* Bi₂Te₃ (dibismuth tritelluride), isolated sheet, bilayer, parallel stacking, Te over Te: RPBE+D3 binding energy of the two layers 0.159 J/m²
* hexagonal In3 Rh2 Ti3 (P6̄2m, hexagonal): r²SCAN density 8.18 g/cm³, energy above competing phases -5 meV/atom, cohesive energy 4.57 eV/atom, states at Fermi level 0.41 per eV per atom
* tetragonal Lu1 N1 O1 Zn1 (P4/nmm, tetragonal): HSE06 volume 12.7 Å³ per atom
* tetragonal H1 N1 Ti2 (I4₁/amd, tetragonal): r²SCAN formation energy -1.21 eV per atom
* delafossite copper(I) gallium oxide: r²SCAN lattice constant a 2.974 Å, lattice constant c 17.19 Å, density 6.251 g/cm³, mean distance to the nearest neighbour 1.890 Å [measured: a = 3.028, c = 17.112 Å (diffraction), density = 6.034 g/cm³ (X-ray)]
* orthorhombic Ir1 Pt1 W1 (Pnma, orthorhombic): r²SCAN density 21.23 g/cm³, energy above competing phases 67 meV/atom, cohesive energy 7.20 eV/atom, states at Fermi level 0.61 per eV per atom
* tetragonal Al1 Ga1 N3 Sc1 (I4mm, tetragonal), shear strain of +4.5% between the [110] and [001] directions: PBEsol lowest optical phonon at the zone centre (negative if imaginary) 135.9 cm⁻¹, mean lattice thermal conductivity at 300 K 4.951 W/(m K), lattice thermal conductivity across the c axis at 300 K 5.734 W/(m K), lattice thermal conductivity along the c axis at 300 K 3.383 W/(m K), mean lattice thermal conductivity at 300 K with a single isotope of each element 4.957 W/(m K)
* tetragonal Au2 Ga3 Li3 (P4̄m2, tetragonal), wavelength: 633, thickness: 10: PBEsol, for the best-conducting or the mean polarisation energy of the lowest plasmon for the best-conducting or the mean polarisation 13.45 eV
* wurtzite aluminium antimonide (P6₃mc, hexagonal): PET-OMAD-S (machine-learned potential) elastic constant C44 23.04 GPa, Poisson's ratio (Hill average) 0.281, Vickers hardness (empirical estimate) 4.047 GPa, longitudinal speed of sound in a polycrystal 4.556 km/s, transverse speed of sound in a polycrystal 2.514 km/s, elastic Debye temperature 271.1 K [measured: AlSb (F-43m): longitudinal speed of sound = 4.85 km/s (298 K), transverse speed of sound = 2.84 km/s; AlSb (sphalerite, F-43m): microindentation hardness = 400 kgf/mm² (50 g load); AlSb (zincblende, F-43m): Poisson's ratio = 0.33, Debye temperature = 292 K (300 K)]
* tetragonal Ba4 Mo5 O15 (P4/m, tetragonal): r²SCAN density 6.59 g/cm³, energy above competing phases 48 meV/atom, cohesive energy 5.86 eV/atom, states at Fermi level 0.19 per eV per atom
* monoclinic O6 Sb2 W1 (P2₁, monoclinic): r²SCAN density 6.77 g/cm³, energy above competing phases -21 meV/atom, cohesive energy 5.18 eV/atom [measured: O6 Sb2 W1 (tungstibite, P21212): density = 6.9 g/cm³ (single crystal)]
* tetragonal Al1 Ga2 P3 (I4̄m2, tetragonal): PET-OMat-S (machine-learned potential) volume 20.9 Å³ per atom
* hexagonal K1 Sb1 Zn1 (P6₃/mmc, hexagonal): r2SCAN+rVV10 volume 30.4 Å³ per atom [measured: volume = 31.24 Å³/atom (diffraction)]
* hexagonal N3 Nb1 Ta2 (P6̄, hexagonal), substitutional O on the N site (ON), 1 of 18 replaced: PBEsol density of states within about 0.4 eV of the Fermi level 0.174 states/eV per atom
* NiMn2Se3 (P63/mcm): r²SCAN density 5.98 g/cm³, energy above competing phases 69 meV/atom, cohesive energy 3.79 eV/atom
* cubic perovskite BaMoO3 (Pm-3m): r²SCAN net magnetic moment 0.00 μB per atom